Computed values

## InAl₅ in C2/m
DFT (r2SCAN) results
electronic DOS at the Fermi energy: 0.38 per eV per atom

## VNiRu₂ in P4/mmm
DFT (r2SCAN) results
C11: 430 GPa
C12: 178 GPa
C13: 243 GPa
C33: 351 GPa
C44: 202 GPa
C66: 170 GPa

## BaSrTa2O7 in Immm, at 600 K
DFT (r2SCAN) results
lattice thermal conductivity along the a axis: 3.4 W/m-K
lattice thermal conductivity κ_l in the b direction: 2.8 W/m-K
lattice thermal conductivity along the c axis: 1.3 W/m-K

## monoclinic GaAlO₃
DFT (r2SCAN) results
average phonon frequency of the Ga atoms: 263 cm-1
average phonon frequency of the Al atoms: 412 cm-1
average phonon frequency of the O atoms: 519 cm-1

## Sm3NiSi2 in Pnma
DFT (r2SCAN) results
average partial charge on samarium by Bader partitioning: 1.37 e
average partial charge on nickel by Bader partitioning: -0.92 e
average partial charge on silicon by Bader partitioning: -1.60 e

## CaLaSb₄(111) slab in Cmmm, Sb-terminated, with Sb and CaLa beneath
r2SCAN+rVV10 results
surface formation energy: 0.58 J m⁻²

## Fr2MnTiS4 in Fddd
r2SCAN+rVV10 results
zz component of the Fr electric-field-gradient tensor in its principal axis system: 14.0 ×10²¹ V/m²
EFG asymmetry parameter η at the Fr site: 0.66
zz component of the Mn electric-field-gradient tensor in its principal axis system: -3.85 ×10²¹ V/m²
EFG asymmetry parameter η at the Mn site: 0.23
Mn quadrupolar coupling constant C_Q (absolute value): 30.7 MHz
maximum manganese nuclear quadrupole resonance (NQR) frequency: 9.13 MHz

## Al2BP3 in Imm2, +0.75% biaxial strain in the (001) plane
hybrid DFT (HSE06) results
theoretical min. direct gap: 1.923 eV

## Mg4Au in I4/m
DFT (r2SCAN) results
zz component of the Mg electric-field-gradient tensor in its principal axis system: 0.61 ×10²¹ V/m²
EFG asymmetry parameter η at the Mg site: 0.42
Mg quadrupolar coupling constant C_Q (absolute value): 2.92 MHz
maximum magnesium nuclear quadrupole resonance (NQR) frequency: 0.847 MHz

## Al₄Se₃S in P6₃mc
r2SCAN+rVV10 results
heat of formation: -0.86 eV per atom

## interface of Sr₀.₅Pb₀.₅Hf₀.₅Ti₀.₅O₃ with LaScO₃ (substrate: KTaO₃(001))
a dielectric-dependent hybrid + spin-orbit coupling results
remark: this method failed a lab check: barrier for electrons
conduction band step from Sr₀.₅Pb₀.₅Hf₀.₅Ti₀.₅O₃ to LaScO₃: 1.920 eV

## HfZrB₄ in Immm
DFT (r2SCAN) results
electronic DOS at the Fermi energy: 0.094 per eV per atom

## barium tetragermanate-type BaSi₄O₉ in P321, point defect F_O, 6g site at (0.26, 0.74, 0.68)
r2SCAN with HSE06 band edges results
ZPL position for hole capture by a center of charge -1: 4.75 eV
reorganization energy for hole capture by the q = -1 defect: 1.35 eV
average phonon energy ⟨ħω⟩ for hole trapping at a defect of charge -1: 79 meV
lower bound on the Huang–Rhys factor S for hole capture in charge state -1: 17.1
classical barrier for nonradiative hole capture in charge state -1: 2.13 eV
vertical emission energy for radiative hole capture by the -1 state: 3.39 eV

## Ba₂Rh in P3̄m1, neutral point defect Rhᵢ, 36-site supercell
DFT (r2SCAN) results
remark: doubtful: the result may have an error that comes from the set-up or the analysis
maximum host-atom displacement: 3.806 angstrom

## Na2AgTlBr2Cl4 in P1
r2SCAN+SOC results
theoretical band gap: 0.95 eV

## SrSbO₂F in P2₁/m, T/K = 300
DFT (r2SCAN) results
frequency below which phonons contribute 50% of κ_L in 100 nm grains: 63 cm-1
frequency below which phonons contribute 90% of κ_L in 100 nm grains: 369 cm-1

## Nb₂PtS₅ in C2/m
DFT (r2SCAN) results
heat of formation: -1.03 eV per atom

## C₃H₆N₆O₅ in P2₁/c
r2SCAN+rVV10 results
shortest H–N bond length: 1.01 angstrom
shortest O–N bond length: 1.24 angstrom
shortest C–N bond length: 1.29 angstrom
shortest C–O bond length: 1.35 angstrom

## BaMg₃₀FeO₃₂ in P4/mmm
r2SCAN+U results
5p orbital population per Ba atom (occupied states): 5.6
centroid of the occupied Ba 5p PDOS (E_VBM = 0): -10.97 eV
3d orbital population per Fe atom (occupied states): 6.2
centroid of the occupied Fe 3d PDOS (E_VBM = 0): -3.05 eV
2p orbital population per O atom (occupied states): 5.5
centroid of the occupied O 2p PDOS (E_VBM = 0): -3.94 eV

## Na₆Au₂O in Fm3̄m
DFT (r2SCAN) results
shortest Na–O bond length: 2.21 angstrom
shortest Na–Au bond length: 3.29 angstrom

## KYBeF₆ in P2₁/m, T/K = 300
DFT (r2SCAN) results
lattice thermal conductivity along the a axis: 1.2 W/m-K

## BaRuF₆ in R3̄m
DFT (r2SCAN) results
VB1–VB2 splitting in the spin channel of the VBM: 0.72 eV

## Li3Ra2TaN4 in C2/c
DFT (r2SCAN) results
mean Bader atomic volume of lithium: 3.4 Å³
mean Bader atomic volume of radium: 28.8 Å³
mean Bader atomic volume of tantalum: 12.1 Å³
mean Bader atomic volume of nitrogen: 20.6 Å³

## URh₂Ge₂ in I4/mmm
DFT (r2SCAN) results
L* value: 76
a* value: 5
b*: 5
chroma in the CIE L*a*b* colour space: 7

## Pb₇O₄(BO₃)Br₃ in C2/c
DFT (r2SCAN) results
average volume per atom: 21.8 Å^3/atom
observed: volume 21.17 Å³/atom (293 K, diffraction)

## CaFe₅O₇ in Cmcm
hybrid DFT (HSE06) results
theoretical minimum direct band gap: 1.72 eV

## ZnBeTe₂ in Cm, T/K = 300
r2SCAN+rVV10 results
median free path ℓ of the phonons that carry heat: 180 nm
median phonon group velocity (heat-carrying modes): 2.1 km s⁻¹
τ_median of heat-conducting phonons: 79 ps

## Ag₂ZnSiO₄ in Pc, ε_biax = -3% in the (001) plane
DFT (r2SCAN) results
remark: without LO-TO splitting
highest optical phonon frequency at Γ: 945 cm-1

## cubic ZnSe(100)/tetragonal HfO₂(001) heterostructure
r2SCAN+rVV10 with HSE06 band edges results
valence band step from HfO₂ to ZnSe: 3.69 eV
conduction band step from HfO₂ to ZnSe: -0.28 eV

## BaAgPO₄ in P4̄2₁m
vdW-DF-C09 results
remark: doubtful: it relaxed to a cell whose proportions differ from the given one's by over 8%
orientationally averaged effective hole mass (harmonic average): 8.890 m_0
total energy with respect to the I4̄-ordered phase: 58.45 meV per atom

## Tl₆OSe₂ in C2/m
r2SCAN+rVV10 results
4p orbital population per Se atom (occupied states): 4.5
centroid of the occupied Se 4p PDOS (E_VBM = 0): -2.65 eV

## TaS4 in C2/c
r2SCAN + spin-orbit coupling results
valence-band spin splitting Δ_v: 0.00 meV
linear spin-splitting coefficient for holes: 0.00 eV Å
conduction band spin-splitting energy: 0.00 meV
conduction-band spin-splitting coefficient α: 0.00 eV Å